Simulation summary

Task: estimate the GGA-PBEsol result for AgCoIn2Bi2 (F222).
Answer: atomic volume 21.7 Å³/atom

Task: estimate the r²SCAN result for Rh2Zn5 (Pbam).
Answer: atomic volume 14.5 Å³/atom

Q: What does r²SCAN give for SrCa4Si2 (C2/c)?
A: The atomic volume is 32.4 Å³/atom.

Task: estimate the r²SCAN result for Mg3PtBi (P21/m).
Answer: atomic volume 22.7 Å³/atom

Task: estimate the r²SCAN result for NbAu8 (I4/mmm).
Answer: atomic volume 17.8 Å³/atom

Task: estimate the r²SCAN result for Ca4Cu3Zn2As5 (P63/mmc).
Answer: atomic volume 20.2 Å³/atom

Task: estimate the MACE-MPA-0 (machine-learned potential) result for Cu3SbTe4 (P-43m).
Answer: atomic volume 28.9 Å³/atom

Q: What does r2SCAN+rVV10 give for Cd3In2Se6 (R3)?
A: The atomic volume is 28.8 Å³/atom.

Q: What does r²SCAN give for Ni2Zn2Ge (P-3m1)?
A: The atomic volume is 13.4 Å³/atom.

Q: What does r2SCAN+U give for Li2TiO3 (Cmc21)?
A: The atomic volume is 11.1 Å³/atom.
When Li2TiO3 (C2/c) is measured, the volume is 8.86 Å³/atom (diffraction).

Task: estimate the BLYP result for InAuSb2 (P3m1).
Answer: atomic volume 35.7 Å³/atom

Task: estimate the r²SCAN result for Rh2IrZn (P4/mmm).
Answer: atomic volume 13.7 Å³/atom

Q: What does GGA-PBEsol give for Ag2HfSeTe2 (Cmc21)?
A: The atomic volume is 24.6 Å³/atom.

Q: What does LDA give for rocksalt CdSe?
A: The atomic volume is 21.9 Å³/atom.
When CdSe (P63mc) is measured, the volume is 28.05 Å³/atom (diffraction).

Task: estimate the r²SCAN result for MgAu2SnS4 (P2).
Answer: atomic volume 24.0 Å³/atom

Task: estimate the r²SCAN result for MnGa (R-3m).
Answer: atomic volume 14.6 Å³/atom

Task: estimate the r²SCAN result for Na4ScIn3Si8O24 (C2).
Answer: atomic volume 11.6 Å³/atom

Q: What does r²SCAN give for Al5N3PAs (Imm2)?
A: The atomic volume is 14.1 Å³/atom.

Q: What does r²SCAN give for Li3Np2PuSe6 (C2/m)?
A: The atomic volume is 24.6 Å³/atom.

Task: estimate the r²SCAN result for Hf4Co2Cu (R-3m) (-2.4% uniaxial strain along [0001]).
Answer: atomic volume 17.1 Å³/atom

Task: estimate the r2SCAN+U result for MnCmO4 (I41/amd).
Answer: atomic volume 13.9 Å³/atom

Q: What does r2SCAN+rVV10 give for Li2Ni3Sb2 (R3m)?
A: The atomic volume is 14.4 Å³/atom.

Q: What does PBE+D3 give for HgCdSBr (Cmmm)?
A: The atomic volume is 27.0 Å³/atom.

Task: estimate the r²SCAN result for NiVTe2 (P-3m1).
Answer: atomic volume 21.2 Å³/atom